Formula, Space group, Case, Theory, Sommerfeld coefficient γ [mJ/(mol K²)], experiment
hexagonal Ni₃Sn, -, -, PBEsol+DMFT, 7.284, "Sommerfeld coefficient = 9 mJ/(mol K²) (from the heat capacity, on a polycrystal)"
PdNi2InSb, P3m1, at 7.5 GPa, PBEsol+DMFT, 7.170, -
Sc₂NbMo₃, R-3m, -, PBEsol+DMFT, 23.274, -
Sc₂NiGa, P4/mmm, -, PBEsol+DMFT, 6.624, -
VCo₂Zn, P4/mmm, -, PBEsol+DMFT, 14.536, -
VReTe₄, Cm, 4 GPa, PBEsol+DMFT, 6.984, -
RuCoNi₂Si₈, R-3m, -, PBEsol+DMFT, 7.57, -
Co₅PdAl₆, Cmmm, +1% [010] uniaxial strain, PBEsol+DMFT, 31.68, -
Sr₂NiO₃Br, P4/nmm, -, PBEsol+DMFT, 33.642, -
WFe₂AuN, P4/mmm, keeping the CrFe₂AuN lattice, PBEsol+DMFT, 38.350, -
VHfCN, I4₁md, -, PBEsol+DMFT, 7.764, -
W3MoCu2Al10, P4/mmm, +1% biaxial strain in the (001) plane, PBEsol+DMFT, 4.45, -
Ta6FeAlGa, P-6, +0.5% uniaxial strain along [0001], PBEsol+DMFT, 12.321, -
vanadium digermanide (VGe2), I4/mmm, sheared by +3.6% between the [001] and [110] axes, PBEsol+DMFT, 3.672, -
Mn₁₀FeCo, Cmmm, "SL with (m, n) = (1, 1)", PBEsol+DMFT, 92.88, -
Nb₂Pt₃, I4/mmm, -, PBEsol+DMFT, 13.220, -
TaVB₄, Pmma, -, PBEsol+DMFT, 7.608, -
V₆CrRu₅, Immm, -, PBEsol+DMFT, 40.56, -
FeRh2Al8, -, "(001) film, about 11 Å thick (on the ordered crystal's own axes), with Ga for the outermost Al", PBEsol+DMFT, 19.68, -
Rh₂AgGe, Fm-3m, -, PBEsol+DMFT, 4.808, -
RuWCN, I4₁md, -, PBEsol+DMFT, 6.140, -
TiPt₂Si₆, P-3m1, -, PBEsol+DMFT, 9.576, -
Pt2NiZn, I4/mmm, "(100) surface, 7.8 Å film", PBEsol+DMFT, 26.636, -
Hf₂ZrNbN₄, Pmmm, -, PBEsol+DMFT, 6.624, -